Calculated properties

[DFT (LDA)] BaSr₃Mg₂As₄ in Cm (remark: doubtful: it includes the strain energy of another functional's geometry): ΔEf = -1.08 eV atom⁻¹
[DFT-r2SCAN] Ag2NbO2(PO4) in C2/m: ΔEf = -1.94 eV atom⁻¹
[r2SCAN+U+rVV10] MoIBr₃ in C2/m: ΔEf = -0.52 eV atom⁻¹
[DFT (LDA)] RhCuPt₃ in I4mm (remark: doubtful: it includes the strain energy of another functional's geometry): ΔEf = 0.05 eV atom⁻¹
[DFT-r2SCAN] Mg2TiFeRh4 in P4/mmm: ΔEf = -0.62 eV atom⁻¹
[DFT-r2SCAN] CuMgSiPN₄ in I-4: ΔEf = -0.86 eV atom⁻¹
[DFT-r2SCAN] Co₀.₇₃₃Ru₀.₂₆₇Ga in Pm-3m, substitutionally disordered alloy: ΔEf = -0.22 eV atom⁻¹
[HSE06+D3(BJ)] C₆H₂₂F₄N₂Sn in P-1 (remark: doubtful: it includes the strain energy of another functional's geometry): ΔEf = -0.59 eV atom⁻¹
[DFT (LDA)] SrTiV2O8 in P-3m1, started as P-3 (remark: doubtful: it includes the strain energy of another functional's geometry): ΔEf = -3.03 eV atom⁻¹
[vdW-DF3-opt2] Ir₂Si in Pnma (remark: doubtful: it includes the strain energy of another functional's geometry): ΔEf = -0.45 eV atom⁻¹
[r2SCAN+U+rVV10] CsNiRuBr₆ in P312: ΔEf = -0.82 eV atom⁻¹
[MACE-MPA-0 (machine-learned potential)] IrGe in P63/mmc: ΔEf = -0.25 eV atom⁻¹; vs experimental value: IrGe (Pnma): formation enthalpy = -66.2 kJ/mol (by direct synthesis calorimetry)
[SevenNet-l3i5 (machine-learned potential)] Sr4OSe3 in R-3m: ΔEf = -2.12 eV atom⁻¹
[DFT-r2SCAN] Ti₆MnRu₅ in Immm: ΔEf = -0.73 eV atom⁻¹
[r2SCAN+rVV10] Al₂GeS₄ in P-3m1: ΔEf = -0.88 eV atom⁻¹
[SCAN] Ge4P5N3 in R3 (remark: doubtful: it includes the strain energy of another functional's geometry): ΔEf = 0.25 eV atom⁻¹